Calculated properties

formula & symmetry & theory & result \\
\hline
SiO₂(100) (P4₁2₁2) grown on orthorhombic P₂O₅(100) & - & r2SCAN+rVV10 & work of separation 1.84 J/m²; shortest distance across 1.60 Å; interface dipole -0.19 eV \\
Rb₃Ca₂TaO₆ & C2/m & PBEsol ΔSCF, scaled to measurement & estimated energy of Ce³⁺'s lowest 4f-5d absorption 2.32 eV \\
NiAl/In₂AsP(110) & - & DFT (r2SCAN) & interface energy 1.31 J/m² \\
V₂O₃ & Ibca & r2SCAN+U with independent particles and r2SCAN+U's gap, at long wavelengths & long-wave birefringence by independent particles 0.056; long-wave refractive index by independent particles 2.47 \\